Computed values

## C3H16F7N (P6_3)
r²SCAN+rVV10 results
V/N: 8.5 Å3/atom

## L21 Rh2CuSn
DFT (PBEsol) results
E_f: -0.35 eV per atom

## ordered GeAs0.25P0.75 (I4mm), at 3 GPa
DFT (PBEsol) results
lowest zone-centre optic mode frequency (negative when imaginary): 71.63 1/cm

## Ta2NbRh9 (P4/mmm)
r2SCAN meta-GGA results
Ta 5d contribution to N(E_F) in states per eV per Ta atom: 0.19
Nb 4d contribution to N(E_F) in states per eV per Nb atom: 0.25
Rh 4d contribution to N(E_F) in states per eV per Rh atom: 0.49

## LaMgSiH (P4/nmm)
r2SCAN meta-GGA results
V/N: 18.7 Å3/atom

## Li3PrSb2 (P-3m1), hole-type charge carriers
r²SCAN with spin–orbit coupling results
remark: The undoped crystal's own electrons and holes change the coefficient by 10 μV/K or more up to 10¹⁹ per cm³ at 300 K, up to 10²⁰ at 600 K and up to 10²⁰ at 900 K, and the second set's often at heavier doping and lower temperature too. Those values, of which some even have their sign reversed, hang on the overlap, and on giving electrons and holes the same relaxation time. r2SCAN can close a real gap. In the DFT code and without spin-orbit coupling, HSE06 gives these bands a gap of 0.07 eV
Seebeck coefficient at 300 K and a carrier concentration of 1e+18 cm⁻³: -38 uV/K
Seebeck coefficient at 300 K and a carrier concentration of 1e+19 cm⁻³: -29 uV/K
Seebeck coefficient at 300 K and a carrier concentration of 1e+20 cm⁻³: 50 uV/K
Seebeck coefficient at 300 K and a carrier concentration of 1e+21 cm⁻³: 22 uV/K

## Sr2Y2Bi2P (I4/mmm)
r²SCAN+rVV10 results
N(E_F) with SOC: 0.61 per eV per atom

## Fe3Al/a-HfO2
r²SCAN with HSE06 band edges results
remark: a learned potential made the glass; doubtful
p-SBH: 4.03 eV

## NiRhIr (I4mm)
r2SCAN meta-GGA results
Ni 3d orbital occupancy per atom: 8.7
barycentre of the filled part of the Ni 3d band referenced to the Fermi energy: -1.97 eV
Rh 4d orbital occupancy per atom: 8.2
barycentre of the filled part of the Rh 4d band referenced to the Fermi energy: -3.19 eV
Ir 5d orbital occupancy per atom: 7.9
barycentre of the filled part of the Ir 5d band referenced to the Fermi energy: -3.82 eV

## Hf2MoRu (P4/mmm)
r2SCAN meta-GGA results
D(E_F): 0.91 per eV per atom

## ordered Sn0.5Si0.5Pb6 (R3m)
DFT (PBEsol) results
electronic density of states near the Fermi level (within about 0.4 eV): 0.299 states/eV per atom

## SrMgZn2Ga (Imm2)
r2SCAN meta-GGA results
bulk modulus: 49 GPa

## UPdGe (Pnma)
r2SCAN meta-GGA results
⟨q_Bader⟩(U): 1.53 e
⟨q_Bader⟩(Pd): -0.89 e
⟨q_Bader⟩(Ge): -0.64 e

## monoclinic HfO2, silicon–fluorine complex (Si_Hf–F_i)
r2SCAN meta-GGA results
remark: some electrons of Si_Hf–F_i(-3) may be the host's own; Si_Hf–F_i can rearrange into a lower defect
E(-1/-3) - E_VBM: 4.44 eV

## NaAlGe2O6 (C2/c)
r2SCAN meta-GGA results
average Bader volume of Na: 8.2 Å3
average Bader volume of Al: 3.6 Å3
average Bader volume of Ge: 7.7 Å3
average Bader volume of O: 17.1 Å3

## Hf2RhIr (Pmmn)
r2SCAN meta-GGA results
V/N: 17.3 Å3/atom

## Nd2O2(CO3) (Cmcm)
r²SCAN shifted to the HSE06 gap results
refractive index along the a axis at 589 nm: 1.83
RI at 589 nm (along b): 1.92
n_c(589 nm): 1.90

## C6H12N3OP (R3m)
MACE-MPA-0+D3(BJ) (machine-learned potential) results
E_f: -0.30 eV per atom

## TmFeO3 (Pnma)
HSE06 hybrid DFT results
high-frequency dielectric constant ε_∞: 4.93
index of refraction (n): 2.22
refractive index anisotropy (Δn): 0.060
optical reflectivity at photon energies below E_g: 0.144
α_e: 7.42 Å³ per formula unit

## orthorhombic CrB(111) on orthorhombic AlGaN2(010) [wurtzite (10-10)]
r²SCAN+rVV10 results
shortest interatomic distance across the interface: 1.58 Å
dipole potential step across the interface: 0.846 eV

## Ni4IrCu (C2/m)
r2SCAN meta-GGA results
V_zz at the Cu nucleus: -0.95 ×10²¹ V/m²
size of the Cu NMR quadrupolar coupling C_Q: 5.07 MHz
highest Cu NQR frequency: 2.54 MHz

## CuO (C2/c)
r²SCAN+U results
D_calc: 6.81 g/cm^3
formation energy ΔE_cp relative to the most competing phases: 78 meV/atom
measured: CuO (tenorite, C2/c): density = 6450 kg/m³

## wurtzite BeO (P63mc), -1.2% uniaxial strain along [1-100]
HSE06 hybrid DFT results
V/N: 6.8 Å3/atom
measured: unstrained BeO (P63mc): volume = 6.90 Å³/atom (diffraction)

## K3Ba2PuO6 (C2/m)
r2SCAN meta-GGA results
magnetization M: 0.00 μB per atom